Calculated properties

Task: estimate the DFT-PBE result for ThMnNiGe2 (No. 119).
Answer: highest magnetic moment on any atom 2.97 μ_B, magnetisation μ0M 0.46 T, Fermi-level spin polarization magnitude 31 % and E(lowest non-FM order) − E(FM) 44 meV per magnetic atom

Task: estimate the DFT-r2SCAN result for LiEuHfF7 (Cmcm) (remark: the magnetic order is undecided).
Answer: highest magnetic moment on any atom 6.85 μ_B, magnetisation μ0M 0.63 T and E(lowest non-FM order) − E(FM) 0.0 meV per magnetic atom

Task: estimate the r²SCAN+U result for Rb2FeI2Br2 (No. 3) (remark: the magnetic order is undecided).
Answer: highest magnetic moment on any atom 3.60 μ_B, magnetisation μ0M 0.13 T and E(lowest non-FM order) − E(FM) 0.0 meV per magnetic atom

Q: What does r²SCAN+U give for K2Ni2F9 (No. 1)?
A: The highest magnetic moment on any atom is 0.88 μ_B and the magnetisation μ0M is 0.06 T.

Task: estimate the r²SCAN+rVV10 result for GdPdZnGa3 (Cmcm).
Answer: highest magnetic moment on any atom 7.09 μ_B, magnetisation μ0M 0.00 T, Fermi-level spin polarization magnitude 0.0 % and E(lowest non-FM order) − E(FM) -17 meV per magnetic atom

Q: What does r²SCAN+U give for Mg4Co2GeO8 (No. 139)?
A: The highest magnetic moment on any atom is 2.57 μ_B, the magnetisation μ0M is 0.00 T and the E(lowest non-FM order) − E(FM) is -84 meV per magnetic atom.

Task: estimate the DFT-r2SCAN result for Mn4Co4N (No. 123) (remark: the magnetic order is undecided).
Answer: highest magnetic moment on any atom 3.18 μ_B, magnetisation μ0M 1.27 T, Fermi-level spin polarization magnitude 57 % and E(lowest non-FM order) − E(FM) -1 meV per magnetic atom

Q: What does DFT-r2SCAN give for LuCo2Be3 (No. 191)?
A: The highest magnetic moment on any atom is 1.01 μ_B, the magnetisation μ0M is 0.00 T, the Fermi-level spin polarization magnitude is 0.0 % and the E(lowest non-FM order) − E(FM) is -16 meV per magnetic atom.

Task: estimate the DFT-r2SCAN result for Mn3PtC (No. 221).
Answer: highest magnetic moment on any atom 3.27 μ_B, magnetisation μ0M 0.00 T, Fermi-level spin polarization magnitude 0.0 % and E(lowest non-FM order) − E(FM) -159.9 meV per magnetic atom

Task: estimate the DFT-r2SCAN result for MnFeCo4Si2 (No. 123).
Answer: highest magnetic moment on any atom 3.23 μ_B, magnetisation μ0M 1.47 T, Fermi-level spin polarization magnitude 100 % and E(lowest non-FM order) − E(FM) 144 meV per magnetic atom
As measured, Co2Fe0.5Mn0.5Si (alloy, Heusler, Fm-3m) has a saturation moment per atom of 1.38 μB (epitaxial film, low temperature, SQUID magnetometry).

Q: What does DFT-r2SCAN give for CaBeIrO5 (C2/c)?
A: The highest magnetic moment on any atom is 0.96 μ_B, the magnetisation μ0M is 0.00 T and the E(lowest non-FM order) − E(FM) is -119.1 meV per magnetic atom.

Q: What does r²SCAN+rVV10 give for arsenopyrite-type FeAsTe?
A: The highest magnetic moment on any atom is 0.86 μ_B, the magnetisation μ0M is 0.00 T, the Fermi-level spin polarization magnitude is 0.0 % and the E(lowest non-FM order) − E(FM) is -29 meV per magnetic atom.

Task: estimate the DFT-r2SCAN result for Ba2Gd5H12 (I4/mmm).
Answer: highest magnetic moment on any atom 6.94 μ_B, magnetisation μ0M 0.86 T, Fermi-level spin polarization magnitude 3 % and E(lowest non-FM order) − E(FM) -10 meV per magnetic atom

Task: estimate the DFT-r2SCAN result for Ni3Pd (No. 166).
Answer: highest magnetic moment on any atom 0.95 μ_B, magnetisation μ0M 0.67 T, Fermi-level spin polarization magnitude 74 % and E(lowest non-FM order) − E(FM) 31.6 meV per magnetic atom
As measured, Ni0.75Pd0.25 (alloy, Fm-3m) has a saturation moment per atom of 0.59 μB.

Q: What does DFT-r2SCAN give for KMnInAs2 (No. 156)?
A: The highest magnetic moment on any atom is 4.20 μ_B, the magnetisation μ0M is 0.00 T and the E(lowest non-FM order) − E(FM) is -96.5 meV per magnetic atom.

Q: What does DFT-HSE06 give for RbTiF4 (P4/mmm)?
A: The highest magnetic moment on any atom is 0.70 μ_B, the magnetisation μ0M is 0.00 T and the E(lowest non-FM order) − E(FM) is -23 meV per magnetic atom.

Q: What does DFT-r2SCAN give for SrCuGe2O6 (No. 2)?
A: The highest magnetic moment on any atom is 0.67 μ_B, the magnetisation μ0M is 0.00 T and the E(lowest non-FM order) − E(FM) is -3 meV per magnetic atom.

Task: estimate the DFT-PBE result for Ag2MnF6 (No. 164).
Answer: highest magnetic moment on any atom 2.40 μ_B, magnetisation μ0M 0.00 T and E(lowest non-FM order) − E(FM) -1 meV per magnetic atom

Q: What does r²SCAN+U give for Cr2VO5 (No. 63)?
A: The highest magnetic moment on any atom is 2.36 μ_B, the magnetisation μ0M is 0.94 T and the E(lowest non-FM order) − E(FM) is 5 meV per magnetic atom.

Task: estimate the DFT-r2SCAN result for Na2NiPdF6 (No. 146).
Answer: highest magnetic moment on any atom 1.65 μ_B and magnetisation μ0M 0.00 T

Q: What does PBE+U give for CoFeAlO4 (Imma)?
A: The highest magnetic moment on any atom is 3.93 μ_B, the magnetisation μ0M is 0.00 T and the E(lowest non-FM order) − E(FM) is -7 meV per magnetic atom.
Experimentally, CoFeAlO4 (spinel, Fd-3m) has a saturation moment per atom of 0.133 μB (0 K).

Task: estimate the DFT-r2SCAN result for CaFeVO5 (C2/c).
Answer: highest magnetic moment on any atom 3.65 μ_B, magnetisation μ0M 0.00 T and E(lowest non-FM order) − E(FM) -231.2 meV per magnetic atom

Q: What does r²SCAN+U give for Mn2V3O8 (C2/m)?
A: The highest magnetic moment on any atom is 4.15 μ_B, the magnetisation μ0M is 0.00 T and the E(lowest non-FM order) − E(FM) is -3 meV per magnetic atom.

Task: estimate the r²SCAN+rVV10 result for TiMn5Ga3Sn (No. 160).
Answer: highest magnetic moment on any atom 3.66 μ_B, magnetisation μ0M 1.22 T, Fermi-level spin polarization magnitude 20 % and E(lowest non-FM order) − E(FM) 37 meV per magnetic atom